At the GGA-PBEsol level, La2SnSbTe2 [P-4m2] shows a square-wire resistivity ρ (w = 8 nm, T = 300 K) of 70.8 micro-ohm cm.
According to GGA-PBEsol, cubic cesium cadmium trichloride (at 1.5 GPa) has a volume of 27.2 Å³/atom. In the lab, CsCdCl3 (Pm-3m) at ambient pressure shows a volume of 28.12 Å³/atom (diffraction).
According to GGA-PBE, TbNiSi₂ [Cmcm, #63] has a K_0 of 123 GPa.
At the r²SCAN level, ThGe [Fm-3m] shows a crystallographic density D_x of 8.95 g cm⁻³, an energy relative to competing phases of -155 meV per atom, a cohesive energy per atom of 5.82 eV per atom and an electronic DOS g(E_F) of 0.24 per eV per atom. In experiments on ThGe (Fm-3m), the density is 9.17 g/cm³ (NaCl type, X-ray).
According to GGA-PBE, ScHf3 [P63/mmc] has an a-axis length of 6.447 Å, a c lattice constant of 5.052 Å, a crystallographic density D_x of 10.60 g cm⁻³, an average nearest-neighbor distance ⟨d_NN⟩ of 3.137 Å and a shortest interatomic distance d_min of 3.137 Å.
At the r²SCAN level, ordered Na₀.₅Li₂.₅Sn₂ [R3m, #160] shows a net spin moment of 0.00 μB per atom.
At the r²SCAN level, layered LiRhO₂ (-0.8% uniaxial strain along [11-20]) shows a computed band gap of 1.85 eV.
At the r2SCAN+U level, ZnFe₆O₇ [C2, #5] shows a volume of 10.2 Å³/atom.